First-principles data

According to GW (G₀W₀@PBE), lithium oxide (Li2O) (Fm-3m, cubic) (at 5 GPa) has a theoretical band gap of 7.57 eV. In experiments on Li2O (Fm-3m) at ambient pressure, the band gap is 8.0 eV (single crystal).

At the PBE level, Ga3Rh (Pm-3m, cubic) shows a theoretical band gap of 0.00 eV.

According to MACE-MPA-0 (machine-learned potential), mercuric fluoride (HgF2) (Fm-3m, cubic) (at 6 GPa) has a volume of 14.4 Å³/atom. In the lab, HgF2 (Fm-3m) at ambient pressure shows a volume of 14.17 Å³/atom (diffraction).

According to r2SCAN, Li3Au (Fm-3m) (+1.5% uniaxial strain along [001]) has a density of states within about 0.2 eV of the Fermi level of 0.301 states/eV per atom, a mean Fermi velocity of 7.845 10⁵ m/s, a Drude plasma energy (mean over directions) of 6.076 eV, a Drude plasma energy (in the basal plane) of 6.068 eV, a Drude plasma energy (along c) of 6.093 eV and an energy relative to the unstrained cell of 0.107 meV/atom.

According to a learned potential, quasi-harmonic to first order, on a structure that the potential relaxed and DFT didn't, K2Na7Lu3Si6O21 (P63/m) has a thermal expansion along c at 300 K by a learned potential of 7.9 10⁻⁶/K.

At the GW (G₀W₀@r2SCAN) level, MgBaB2O5 (C2, monoclinic) shows a theoretical band gap of 7.43 eV.

At the r2SCAN level, CrMn3Mg2O8 (C2/m, monoclinic) shows a density of 4.41 g/cm³, an energy above competing phases of 26 meV/atom and a cohesive energy of 5.21 eV/atom.

At the r2SCAN+rVV10 level, KSi2N3 (C2, monoclinic) (no spin) shows a density of 3.00 g/cm³ and a cohesive energy of 5.26 eV/atom.

At the phonons alone in r2SCAN, at 300 K level, Al2ZnIrRh2 (P4/mmm, tetragonal) shows a mean free path of electrons at 300 K in r2SCAN of 54.9 nm.

According to HSE06@PBE, zinc-blende InP (F-43m) (at 6 GPa) has a theoretical smallest direct gap of 1.801 eV. In experiments on InP (F-43m) at ambient pressure, the band gap is 1.34 eV (298 K).

According to r2SCAN, ordered Sn0.25Si0.75 (Fmm2, orthorhombic) (+1% biaxial strain in the (001) plane) has a theoretical smallest direct gap of 0.392 eV.

According to r2SCAN+D4, AsH4Cl2P (P1, triclinic) has a theoretical band gap of 3.64 eV.

At the r2SCAN, of the electrons alone, at long wavelengths level, CaSnF6 (R-3) shows a refractive index of 1.386 and a birefringence of 0.005.

At the r2SCAN level, IrFe2Ge (F-43m, cubic) shows a formation energy of -0.14 eV/atom.

According to MACE-MPA-0 (machine-learned potential), In2PdNi3 (P-6m2, hexagonal) has a bulk modulus of 99 GPa.

According to r2SCAN+rVV10, CaLiP (P63/mmc, hexagonal) has a formation energy of -1.18 eV/atom.

According to a learned potential, on a structure that the potential relaxed and DFT didn't, SrY2Pt (P-6m2) has a volume by a learned potential, on a structure that it relaxed and DFT didn't of 33.51 Å³ per atom, a formation energy by a learned potential, on a structure that it relaxed and DFT didn't of -0.437 eV per atom and an energy above rivals by a learned potential, on a structure that it relaxed and DFT didn't of 264 meV per atom.

At the r2SCAN+U level, CoGaO3 (R-3) shows a density of 6.45 g/cm³ and an energy above competing phases of 48 meV/atom.

According to HSE06, NaI3Br3 (Cm, monoclinic) has a theoretical band gap of 1.65 eV.

According to r2SCAN, NaB2AsO6 (Fdd2) has a volume of 10.7 Å³/atom.

At the a learned potential, harmonic, on a structure that the potential relaxed and DFT didn't level, Zr2NCl2 (P-3m1, trigonal) shows a lowest optical phonon at Γ (negative if imaginary) by a learned potential of 139 cm⁻¹, a highest phonon at Γ without the LO shift by a learned potential of 586 cm⁻¹, a lowest phonon among the waves that double the cell (negative if imaginary) by a learned potential of 18 cm⁻¹, a most imaginary phonon (negative, or 0 if there is none) by a learned potential of 0 cm⁻¹, a top of the phonon spectrum by a learned potential of 588 cm⁻¹ and a mean phonon frequency by a learned potential of 267 cm⁻¹.

According to optB88-vdW, CsCl-type MgY has a density of states within about 0.2 eV of the Fermi level of 1.251 states/eV per atom and a mean Fermi velocity of 2.885 10⁵ m/s.

At the r2SCAN level, PdCs3H (Pm-3m, cubic) shows a volume of 38.6 Å³/atom.

At the r2SCAN level, ScBiS3 (Pnma, orthorhombic) shows a volume of 22.5 Å³/atom.